Simulation summary

1. TbVO4 (I41/amd): DFT-r2SCAN net magnetic moment μ 1.0 μB/atom
2. PuScO3 (Pnma, orthorhombic): DFT-r2SCAN Pu spin moment magnitude (with SOC) 4.19 μ_B, total spin moment (SOC included) 4.85 μB per formula unit
3. ZrTi3 (P6/mmm): DFT-r2SCAN bulk modulus K 99 GPa
4. ScSrSi4N7 (P6_3mc, hexagonal): DFT-r2SCAN energy separation between the two highest valence bands 0.30 eV
5. MnNd7Br12 (R-3, rhombohedral): r2SCAN+rVV10 volume per atom 34 Å³/atom
6. In4NiYb (Cmcm, orthorhombic): DFT-r2SCAN unscreened Drude plasma energy 4.47 eV, lowest unscreened intraband plasma energy over electric-field directions 3.50 eV, position of the lowest plasmon resonance 12.07 eV, plasmonic FOM (−Re ε/Im ε) at 633 nm 0.34, solar absorptance αs (opaque) 33 %, light transmittance τv of a 10 nm layer 18 %
7. CdPSe3 on MoSe2: HSE06 with r2SCAN's spin-orbit shift computed energy gap of MoSe2 1.795 eV, computed energy gap of CdPSe3 2.368 eV
8. K2TeO3 (P-3), N on O's site, in the growth that favours it most: r2SCAN with HSE06 band edges formation energy at the VBM for charge state 0 3.88 eV, formation energy at the VBM for charge state -1 6.45 eV
9. Ni6CoFeB4 (Amm2, orthorhombic), external pressure of 12 GPa: DFT-r2SCAN computed bandgap 0.0 eV
10. C10H12Br2O2 (P-1, triclinic): r2SCAN+rVV10 hole mass 5° off the (010) normal 1.8 mₑ, hole effective mass at 4° from the a axis 4.0 mₑ, m* of holes at 2° from the normal to (001) 36 mₑ
11. Fe3Ge (Pm-3m, cubic), uniaxial strain ∥ [001]: -1%: DFT-PBEsol net magnetic moment μ 1.6 μB/atom; vs measured: unstrained Fe3Ge (cubic L1_2 (ε1), Pm-3m): saturation moment per atom 1.65 μB (0 K)
12. Mn2SrAs2 (I4/mmm, tetragonal), at 600 kelvin: DFT-r2SCAN size of cubic forces relative to harmonic forces in per cent for classical thermal motion 29, four-phonon share of heat-carrying phonon scattering in per cent 27, percentage of κ_lat carried by phonon coherences 9
13. IrBa2O5 (Pnma, orthorhombic): DFT-r2SCAN effective mass of electrons 3.10 mₑ
14. C12H16Br2O2 (P-1, triclinic): r2SCAN+rVV10 ⟨q_Bader⟩(C) 0.17 e, ⟨q_Bader⟩(H) 0.04 e, ⟨q_Bader⟩(O) -1.18 e, ⟨q_Bader⟩(Br) -0.15 e
15. Ir4CoFe (Cmc2_1, orthorhombic): DFT-r2SCAN partial DOS of Fe 3d states at EF per eV and Fe atom 0.57, partial DOS of Co 3d states at EF per eV and Co atom 1.00, partial DOS of Ir 5d states at EF per eV and Ir atom 0.80
16. Ga3Pd2La (P6/mmm, hexagonal): DFT-PBEsol volume per atom 18 Å³/atom; vs measured: volume 18.29 Å³/atom (diffraction)